DFT results

Compound & Space group & Case & observed & Theory & Remark & Result \\
\hline
triclinic MoRb₂TeF₅ & P1 & - & - & r²SCAN+U & - & volume 23.2 Å³/atom \\
CsPbBiF6 & P21/m & - & - & DFT (r2SCAN) & - & formation energy -2.68 eV/atom \\
tetragonal magnesium manganese germanide Mg₈Mn₂Ge₅ & I4/m & - & - & r²SCAN+rVV10 & - & magnetic moment 0.00 μB/atom \\
LuGeF7 & P21/c & - & - & PBE0 & - & calculated band gap 9.20 eV \\
monoclinic potassium hexatitanate & Cm & - & - & r²SCAN+rVV10 & - & magnetic moment 0.00 μB/atom \\
rhombohedral HfSiC₂ & R3m & under uniaxial strain of +1% in the [0001] direction & - & optB88-vdW & doubtful & electron effective mass 0.59 m_e \\
monoclinic barium titanium selenide BaTi₂Se₄ & P2/m & - & - & DFT (PBEsol) & - & formation energy -1.38 eV/atom \\
rhombohedral In₂AgAsSe₂ & R3m & - & - & r²SCAN+rVV10 & - & volume 26.1 Å³/atom \\
monoclinic cobalt nickel oxide CoNiO₄ & P2/m & two-dimensional structure, thickness of 2 layers & - & PBE+D3(BJ) & - & cleavage energy 0.35 J/m2 \\
half-Heusler NiScSb & - & - & band gap = 0.38 eV (Arrhenius fit of resistivity) & DFT (PBEsol) & - & calculated band gap 0.26 eV \\
hexagonal Li-Os-Pt compound LiOsPt₂ & P-6m2 & - & - & DFT (r2SCAN) & - & formation energy -0.11 eV/atom \\
half-Heusler yttrium platinum antimonide & - & - & - & r²SCAN+rVV10 & - & density 9.55 g/cm³; energy above competing phases -163 meV/atom; cohesive energy 5.76 eV/atom \\
rhombohedral molybdenum titanium nitride MoTiN₂ & R3m & - & - & PET-MAD-S 1.6 (machine-learned potential) & without LO-TO splitting & highest zone-center phonon 664 cm-1 \\
monoclinic barium strontium tin silicide Ba₂Sr₂Sn₃Si₅ & Cm & -3% biaxial strain parallel to (001), zero out-of-plane strain & - & MACE-MPA-0 (machine-learned potential) & - & energy relative to the unstrained cell 21.72 meV/atom; mean in-plane stress, positive in tension -4.476 GPa \\
tetragonal Y-Au-In compound Y₂Au₂In & P4/mbm & - & - & DFT (r2SCAN) & - & volume 23.4 Å³/atom \\
triclinic erbium scandium oxide ErSc₃O₆ & P-1 & NSP calculation & - & DFT (r2SCAN) & - & density 5.30 g/cm³ \\
Ir2RhAg & P3m1 & - & - & DFT (r2SCAN) & - & elastic Debye temperature 335.8 K \\
Tl3InCl4 & Pmm2 & - & - & r²SCAN+rVV10 & - & volume 29.2 Å³/atom \\
antifluorite potassium telluride & - & - & - & DFT (PBEsol) & - & formation energy -1.00 eV/atom \\
1T-tantalum disulfide & - & - & - & vdW-DF-cx & - & magnetic moment 0.00 μB/atom \\
trigonal barium zincate & P3₁21 & - & - & hybrid DFT (HSE06) & - & calculated least direct gap 3.99 eV; density 5.79 g/cm³; energy above competing phases -16 meV/atom \\
rhombohedral B₄COCl₆ & R3m & - & - & the Bethe-Salpeter equation (on r²SCAN's bands) & - & total oscillator strength of the first bright exciton 0.15 per nm³; height of the lowest singlet exciton above the lowest triplet 295.6 meV; binding energy of the lowest singlet exciton by the Bethe-Salpeter equation 2.461 eV; height of the first bright exciton above the lowest singlet 160 meV \\
orthorhombic yttrium nickel silicide YNiSi₂ & Cmcm & - & - & DFT (PBEsol) & - & formation energy -0.93 eV/atom \\
SiAsH & Pna21 & - & - & DFT (r2SCAN) & - & volume 16.3 Å³/atom \\